DFT results

With r2SCAN+rVV10, we obtain for Au3NbTe4 (space group No. 215) a compression modulus of 34 GPa.
With r2SCAN+rVV10, we obtain for S2Sb2Se (space group No. 12) a compression modulus of 21 GPa.
Calculations on Co4Sc5Sn (space group No. 123) with r2SCAN yield a compression modulus of 92 GPa.
Calculations on Na3Se4 (space group No. 6) with r2SCAN+rVV10 yield a compression modulus of 24 GPa.
With LDA, we obtain for AgLa (space group No. 221) a compression modulus of 65 GPa. As measured, AgLa (Pm-3m) has a bulk modulus of 48.9 GPa (270 K, from measured elastic constants).
Calculations on Mn3Mo2W2 (space group No. 191) with r2SCAN yield a compression modulus of 199 GPa.
With r2SCAN+D4, we obtain for BiAuTe3 (space group R3m) a compression modulus of 59 GPa.
Calculations on Na2RhSbSe4 (space group No. 11) (2 + 2 superlattice) with PBEsol yield a compression modulus of 43 GPa.